First-principles data

formula & space group & system & functional & remark & result & measured \\
\hline
3R-TaS$_{2}$ & R3m & - & optB86b-vdW & - & magnetic moment 0.00 μB/atom & - \\
MgNiO$_{2}$ & R$\bar{3}$m & - & HSE & - & highest vibration at Γ, without the longitudinal shift, in HSE06 573 cm⁻¹; strength of the strongest infrared line in HSE06 1516 km/mol per formula unit; strength per volume of all the infrared lines in HSE06 63.49 km/mol per Å³; share of the strongest infrared line in the strength of all, in HSE06 65 %; frequency of the strongest infrared line in HSE06 399 cm⁻¹ & - \\
CaYSi$_{4}$ & I$\bar{4}$m2 & - & r²SCAN & - & interband ε2 (0.5 eV) 37; interband ε2 (0.75 eV) 30; interband ε2 (1 eV) 30; interband ε2 (1.25 eV) 25; interband ε2 (1.5 eV) 26; interband ε2 (2 eV) 19 & - \\
La$_{4}$O$_{4}$(PO$_{4}$)Cl & Pmn2$_{1}$ & - & r²SCAN & - & distance to the next valence band 0.00 eV & - \\
CdZn3S3Te & P3m1 & - & PET-MAD-S 1.6 (machine-learned potential) & - & lowest optical phonon at the zone centre (negative if imaginary) 41.11 cm⁻¹ & - \\
SnO$_{2}$ & Cc & - & GGA-PBEsol & - & volume 22.2 Å³/atom & SnO2 (P42/mnm): volume 11.91 Å³/atom (diffraction) \\
SrMo$_{3}$(BO$_{3}$)$_{4}$ & P1 & - & HSE & - & calculated band gap 1.12 eV & - \\
Ru2SbAs3 & Pm & holes & r2SCAN + spin-orbit coupling & The undoped crystal's own electrons and holes change the coefficient by 10 μV/K or more up to 10¹⁹ per cm³ at 600 K and up to 10²⁰ at 900 K, and the second set's often at heavier doping and lower temperature too. Those values hang on the gap, and on giving electrons and holes the same relaxation time. r2SCAN usually makes a gap too narrow. HSE06 gives these bands a gap of 0.64 eV & Seebeck coefficient at 600 K (doping 1e+18 per cm³) 108 μV/K; Seebeck coefficient at 600 K (doping 1e+19 per cm³) 301 μV/K; Seebeck coefficient at 600 K (doping 1e+20 per cm³) 273 μV/K; Seebeck coefficient at 600 K (doping 1e+21 per cm³) 120 μV/K & - \\